Pt [No. 225] by DFT (PBE) => c44 65.22 GPa, Poisson's ratio (Hill) 0.396, v_L (polycrystal) 3.950 km/s, polycrystalline transverse sound velocity 1.637 km/s, elastic Debye temperature θ_D 220.6 K [measured: C44 = 76.5 GPa (single crystal, 300 K), Poisson's ratio = 0.39, longitudinal speed of sound = 3.96 km/s (298 K), transverse speed of sound = 1690 m/s (fcc), Debye temperature = 240 K (calorimetric, low-temperature limit)]
ordered Zr0.25Ti0.5Hf0.25N [No. 99] by DFT (r2SCAN) => softest optical mode frequency at q = 0 (negative if unstable) 131.6 cm^-1
Sc3In2AlN6 [No. 12], (100) surface, film thickness 14.3 Å by revPBE (remark: doubtful: it includes the strain energy of another functional's geometry) => γ_surf 1.74 J m-2
ordered Sn0.25Si0.75 [No. 156], (0001) biaxial strain, ε = -1.6% by DFT (PBEsol) => incompressibility 82 GPa